First-principles data

1. tetragonal Fe13Co3 (P4/mmm): r²SCAN ΔH_f -0.10 eV atom⁻¹
2. La3Mg3PtAu2 (P-62m): r²SCAN ΔH_f -0.78 eV atom⁻¹
3. Pr2PdHfO7 (Imma): r²SCAN ΔH_f -2.89 eV atom⁻¹
4. Ti2RuB2 (P4/mbm): rMS-RPBEl ΔH_f -0.91 eV atom⁻¹
5. tetragonal C24H20O4PRe (I-4): r2SCAN+rVV10 ΔH_f -0.17 eV atom⁻¹
6. orthorhombic Cs2HgSn3Se8 (P212121): PBE0 ΔH_f -0.71 eV atom⁻¹
7. hexagonal LiICl2 (P63/mmc): r²SCAN ΔH_f -1.13 eV atom⁻¹
8. hexagonal LuBO3 (lutetium orthoborate) (P63/m): r²SCAN ΔH_f -3.15 eV atom⁻¹
9. monoclinic C6H9InF3NO (P21/c): SevenNet-l3i5+D3(BJ) (machine-learned potential) ΔH_f -0.67 eV atom⁻¹
10. monoclinic CsSbSe2 (P21/c): r²SCAN ΔH_f -0.85 eV atom⁻¹
11. B20 PtAl (P213): PET-MAD (a learned potential that was trained on r2SCAN), at its own relaxed structure and not DFT's ΔH_f -1.11 eV atom⁻¹; vs measured: formation enthalpy = -199.9 kJ/mol (quoted from the de Boer and Pretorius compilations)
12. hexagonal HfIr3B4 (P63/m): r²SCAN ΔH_f -0.56 eV atom⁻¹